First-principles data

Within r2SCAN meta-GGA, RhPd4Al5 (P4/mmm, No. 123) is found to have a shear modulus G of 57.4 GPa, a modulus of elasticity in tension of 155 GPa, a negative ratio of transverse to axial strain of 0.36, a density of 7.87 g/cm³, a B of 179 GPa and a universal anisotropy index A^U of 2.5. Li4CeCu3F12 (Im-3, No. 204) was studied in r²SCAN+U, where its partial DOS of Ce 5d states at E_F per eV and Ce atom equals 0.078, its partial DOS of Ce 4f states at E_F per eV and Ce atom equals 0.019, its partial DOS of Cu 3d states at E_F per eV and Cu atom equals 4.01 and its partial DOS of F 2p states at E_F per eV and F atom equals 0.23. Within r2SCAN meta-GGA, WPt (Pmma) is found to have an imaginary dielectric function ε_2 (interband only) at 0.5 eV of 41, an imaginary dielectric function ε_2 (interband only) at 0.75 eV of 34, an imaginary dielectric function ε_2 (interband only) at 1 eV of 32, an imaginary dielectric function ε_2 (interband only) at 1.25 eV of 36, an imaginary dielectric function ε_2 (interband only) at 1.5 eV of 28 and an imaginary dielectric function ε_2 (interband only) at 2 eV of 24. NbMoGe (Pnma, No. 62) was studied in r2SCAN meta-GGA, where its ρλ along the worst axis equals 19.0 ×10⁻¹⁶ Ω m². Within r²SCAN+rVV10, cubic LaAlO3 (100) grown on orthorhombic AlGaN2 (100) [wurtzite (11-20)] is found to have a work of separation of 3.03 J m⁻², a d_min (film–substrate) of 1.84 Å and a dipole potential step across the interface of -1.50 eV. the (100) Ag3SnTe3 surface (P21/c, No. 14) was studied in r2SCAN meta-GGA, where its γ_surf equals 0.10 J m⁻². Within HSE06 hybrid DFT, TlBa2LaSe4 (P2/m, No. 10) is found to have a computed band gap E_g of 1.16 eV. Mn2Fe3V(PO4)6 (R3, No. 146) was studied in r²SCAN+U, where its stiffness coefficient c15 equals -0.4 GPa. Within r²SCAN+rVV10, CePuBr5 (P21/m, No. 11) is found to have a magnetization of 0.37 T and a Fermi-level spin polarization of 100 %. Within HSE06 hybrid DFT, Na2InGaSe4 (I-4) is found to have a lowest zone-center optical phonon frequency (negative if imaginary) of 54.74 cm⁻¹. Within r²SCAN+rVV10, AlCrTe4 (P2/m, No. 10) is found to have a cell volume per atom of 27.1 Å³ per atom. Within r²SCAN+rVV10, In5AsP4 (I-4, No. 82) is found to have a ΔH_f of -0.35 eV per atom. Within r2SCAN meta-GGA, SrPd3Zn9 (C2/m, No. 12) is found to have a mean net atomic charge of Sr from Bader analysis of 1.37 e, a mean net atomic charge of Pd from Bader analysis of -0.72 e and a mean net atomic charge of Zn from Bader analysis of 0.09 e. V5RhPd4 (P4/mmm, No. 123) was studied in r2SCAN meta-GGA, where its Drude plasma frequency equals 3.73 eV, its Fermi-surface rms average of v_F equals 3.13 ×10⁵ m/s, its ρλ equals 12.1 ×10⁻¹⁶ Ω m², its smallest intraband plasma frequency equals 3.12 eV, its maximum plasma frequency equals 4.01 eV and its ρ × λ (best axis) equals 10.3 ×10⁻¹⁶ Ω m². Within r²SCAN with HSE06 band edges, N replacing O in Sc4In2O9 (P-3c1, No. 165) (6f site at (0.31, 0, 0.25)) (remark: further charges may be stable) is found to have a zero-phonon line for electron capture in charge state 0 of 3.23 eV, a reorganisation energy λ for electron capture by a centre of charge 0 of 0.95 eV, a mean energy of the phonons coupled to electron capture by a center of charge 0 of 59 meV, a lower bound on the electron–phonon coupling strength (Huang–Rhys S) for electron capture at defect charge 0 of 16.1, a classical electron capture barrier for charge state 0 of 1.36 eV and an emission peak energy for radiative electron capture in charge state 0 of 2.28 eV. MgRhAu2 (I4/mmm, No. 139) was studied in r2SCAN meta-GGA, where its imaginary dielectric function ε_2 (interband only) at 0.5 eV equals 82, its imaginary dielectric function ε_2 (interband only) at 0.75 eV equals 35, its imaginary dielectric function ε_2 (interband only) at 1 eV equals 26, its imaginary dielectric function ε_2 (interband only) at 1.25 eV equals 24, its imaginary dielectric function ε_2 (interband only) at 1.5 eV equals 22 and its imaginary dielectric function ε_2 (interband only) at 2 eV equals 19. CoMn2O5 (Cc, No. 9) was studied in r²SCAN+U, where its density equals 5.49 g/cm³. B2 PrMg (100) grown on orthorhombic BaNb2O6 (021) was studied in r²SCAN+rVV10, where its d_min (film–substrate) equals 2.34 Å and its dipole potential step across the interface equals -0.44 eV. LaCu2Ga (R-3m, No. 166) was studied in DFT (PBEsol), where its θ_D from elastic constants equals 255.9 K. D019 YAl3 was studied in r2SCAN meta-GGA, where its ΔH_f equals -0.47 eV per atom. When it is measured, the formation enthalpy is -186 kJ/mol (at 298 K, by high-temperature Calvet calorimetry). Within r2SCAN meta-GGA, the (211) CuBC4N4 surface (P-43m, No. 215) (N-terminated, with C (out of 3 C) and N beneath and, on the other side, terminated by 2 N, with 2 C (out of 3 C), CuBCN and 2 N beneath) is found to have a mean surface energy γ of 0.38 J m⁻², a height of occupied surface states above the valence-band maximum (VBM) of 0.24 eV, an energy of the lowest unoccupied surface state below the CBM of 0.44 eV and a mean surface stress (f_xx + f_yy)/2 (tension positive) of -0.2 N/m. FePtGaO6 (P-31c, No. 163) was studied in r²SCAN+U, where its separation of the two highest valence bands in the VBM spin channel equals 0.07 eV. Within r2SCAN meta-GGA, NiSbF (Pmmn) is found to have a ΔH_f of -0.84 eV per atom. Gd3TiO (P-4m2, No. 115) was studied in DFT (PBEsol) (remark: doubtful), where its average DOS within approximately ±0.4 eV of the Fermi level equals 1.144 states/eV per atom, its G_VRH equals 42.65 GPa, its polycrystalline Young's modulus (Hill) equals 107.8 GPa, its elastic stiffness c11 equals 118.8 GPa, its elastic stiffness c12 equals 49.48 GPa and its elastic stiffness c13 equals 55.17 GPa.